Computed values

## 2H-AlN, point defect B(Al), under the most favorable growth conditions for the defect
r2SCAN with HSE06 band edges results
formation energy with Fermi level at valence band top (charge +1): 1.92 eV
formation energy with Fermi level at valence band top (charge 0): 2.06 eV
formation energy with Fermi level at valence band top (charge -1): 8.22 eV

## La₁₁Co₅In (space group C2/m, monoclinic)
r²SCAN results
states at the Fermi level per eV per atom of its element (La 5d): 0.68
states at the Fermi level per eV per atom of its element (La 4f): 0.072
states at the Fermi level per eV per atom of its element (Co 3d): 0.35
states at the Fermi level per eV per atom of its element (In 5s): 0.017
states at the Fermi level per eV per atom of its element (In 5p): 0.80

## CsRb₂HgH₅ (space group I4/mcm, tetragonal)
r²SCAN results
nearest neighbours (Hg–H): 1.80 Å
nearest neighbours (Rb–H): 2.98 Å
nearest neighbours (Cs–H): 3.06 Å

## γ-CuI (space group F4̄3m, cubic)
rVV10 results
isotropic shear modulus: 13.7 GPa
isotropic Young's modulus: 37.1 GPa
isotropic Poisson's ratio: 0.352
elastic constant C11: 51.9 GPa
elastic constant C12: 36.5 GPa
elastic constant C13: 36.5 GPa
observed: C11 = 45.1 GPa (sphalerite), C12 = 30.7 GPa (sphalerite)

## (101̄)-oriented Ca₃Al₂P₄ surface (space group C2/c, monoclinic), terminated by Al over CaP
r²SCAN results
tensile surface stress averaged over directions: 0.2 N/m

## orthorhombic perovskite TbRhO₃
r²SCAN results
volume: 11.5 Å³/atom
observed: volume = 11.51 Å³/atom (294 K, diffraction)

## amorphous Ta66Nb18Zr11La5 oxide
r2SCAN+rVV10 results
remark: a learned potential made the glass
Cahill-Pohl minimum thermal conductivity at 300 K: 0.78 W/(m K)
Cahill-Pohl minimum thermal conductivity at high temperature: 0.84 W/(m K)
longitudinal speed of sound: 4.15 km/s
transverse speed of sound: 2.25 km/s

## Heusler Co₂TiSn
r²SCAN results
states at the Fermi level per eV per atom of its element (Co 3d): 0.13
states at the Fermi level per eV per atom of its element (Ti 3d): 0.41
states at the Fermi level per eV per atom of its element (Sn 5s): 0.006
states at the Fermi level per eV per atom of its element (Sn 5p): 0.092

## Cs3Na2I5 (space group Immm)
r2SCAN+rVV10 results
energy above hull: 23 meV/atom
cohesive energy: 2.83 eV/atom
density: 4.13 g/cm³
formation energy with spin-orbit coupling: -1.634 eV/atom

## CuNi₂InSb (space group P3m1, trigonal)
PET-OMat-S (machine-learned potential) results
bulk modulus: 111 GPa

## LaVO2(IO3)4·H2O (space group P21)
r²SCAN results
mean Bader basin volume (La): 17.9 Å³
mean Bader basin volume (V): 6.6 Å³
mean Bader basin volume (H): 1.5 Å³
mean Bader basin volume (I): 17.1 Å³
mean Bader basin volume (O): 15.2 Å³

## BaV₃O₈ (space group P2₁/m, monoclinic)
r2SCAN+U results
energy above hull: 0.0 meV/atom
density: 4.29 g/cm³